Compound, Symmetry, Case, Theory, Remark, Result, experiment
Hf2CoSn2, "C2/m, #12", -, DFT (r2SCAN), -, DOS(E_F) (with SOC) 0.49 per eV per atom, -
CoMn2TiO6, R3, -, r²SCAN+U, -, distance to the convex hull 38 meV per atom; ρ 5.03 g cm⁻³, -
Hf2RuZn, "P4/mmm, #123", -, DFT (r2SCAN), -, minimum Hf–Ru interatomic distance 2.82 Å; minimum Hf–Zn interatomic distance 2.82 Å, -
AuAlSn, "C2/m, #12", -, hybrid DFT (HSE06), -, calculated band gap 0.00 eV, -
dimer-phase cesium antimony iodide, -, -, r²SCAN+rVV10, -, electron band mass 0.36 m_e, -
K3YPu2O9, "C2, #5", -, r²SCAN+U, -, ΔH_f -2.71 eV per atom, -
ordered V3In0.5Ga0.5, "Pm-3, #200", -, r²SCAN+SOC, -, V orbital moment for magnetization along [111] -0.022 μ_B; V orbital moment for magnetization along [2 −1 −1] -0.025 μ_B, -
CaMgAsI, "R-3m, #166", -, rVV10, without LO-TO splitting, highest Γ-point phonon frequency 276 cm⁻¹, -
CaZr2Ir2, "I4/mmm, #139", -, DFT (r2SCAN), -, σ_abs/V for a small spherical nanoparticle in water at λ = 400–700 nm 15 μm²/μm³; σ_abs/V for a small spherical nanoparticle in water at λ = 700–1350 nm 7.6 μm²/μm³, -
ErNiBC, "P4/nmm, #129", electron transport, r²SCAN+SOC, "The undoped crystal's own electrons and holes change the coefficient by 10 μV/K or more up to 10²¹ per cm³ at 300 K, up to 10²¹ at 600 K and up to 10²¹ at 900 K, and the second set's often at heavier doping and lower temperature too. Those values, of which some even have their sign reversed, hang on the overlap, and on giving electrons and holes the same relaxation time. r2SCAN can close a real gap", max. power factor/τ (T = 300 K) 0.14 ×10¹⁰ W/(m K² s); max. power factor/τ (T = 600 K) 0.32 ×10¹⁰ W/(m K² s); max. power factor/τ (T = 900 K) 1.1 ×10¹⁰ W/(m K² s), -
Cu2SF, "R-3m, #166", -, DFT (r2SCAN), -, plasma energy 3.29 eV; root-mean-square Fermi velocity 3.32 ×10⁵ m/s; product of electrical resistivity ρ and carrier mean free path λ 15.9 ×10⁻¹⁶ Ω m²; smallest principal plasma frequency 2.32 eV; largest intraband plasma frequency 3.68 eV; ρ_0λ along the best axis 13.1 ×10⁻¹⁶ Ω m², -
antiperovskite Ce3InN, -, -, MACE-MPA-0 (machine-learned potential), without LO-TO splitting, highest Γ-point phonon frequency 297 cm⁻¹, -
Mg5NiAu4, "P4/mmm, #123", -, DFT (r2SCAN), -, electronic density of states at the Fermi level N(E_F) 0.30 per eV per atom, -
CrSi2-type niobium digermanide, -, -, DFT (r2SCAN), -, electron–phonon mass-enhancement parameter λ 0.70; partial λ of the lowest three phonon branches relative to λ_tot 14 %; superconducting critical temperature T_c 5.8 K; superconducting Tc from anisotropic theory 5.8 K; McMillan T_c 6.1 K; Allen-Dynes superconducting critical temperature 6.3 K, "electron–phonon coupling constant = 0.51 (by McMillan's formula from the critical temperature, from the heat capacity, on a single crystal), superconducting temperature = 2 K (roughly, by heat capacity, on a single crystal)"
ordered Zr0.5Ti0.5O2, "Pmmm, #47", +2.4% uniaxial strain along [010], PBE0, -, calculated minimum direct band gap 4.173 eV, "unstrained Zr0.5Ti0.5O2 (alloy, Pbcn): band gap = 3.65 eV (diffuse reflectance at room temperature)"
MnFe2, "C2/m, #12", -, DFT (r2SCAN), -, nearest-neighbour spacing d(Fe–Fe) 2.46 Å; nearest-neighbour spacing d(Mn–Mn) 2.53 Å, -